Sc3CrO6 (R-3) | optB88-vdW | Cr spin moment: 2.39 μ_B
AlB2-type chromium diboride | optB88-vdW | Cr spin moment: 1.24 μ_B; vs experiment: ordered moment = 0.5 μB (for Cr, in a cycloidal order, by neutron scattering, on a very thin sample)
chromium(III) sulfate (No. 148) | rev-vdW-DF2 | Cr spin moment: 2.37 μ_B